{"formula": "Ca₂PdBi₂", "sg": "C2/m", "xc": "r2SCAN+rVV10", "atomic volume [Å³/atom]": 27.2}
{"formula": "NaZnAsS₃", "sg": "P2₁/m", "xc": "r2SCAN+rVV10", "atomic volume [Å³/atom]": 21.3}
{"formula": "SrGaSiH", "sg": "P3m1", "case": "+1.2% biaxial strain in the (10-10) plane", "xc": "r²SCAN", "atomic volume [Å³/atom]": 19.1, "measured": "unstrained SrGaSiH (P3m1): volume 19.00 Å³/atom (diffraction)"}
{"formula": "Ta₂Ru", "sg": "I4/mmm", "xc": "PBEsol", "atomic volume [Å³/atom]": 16.2}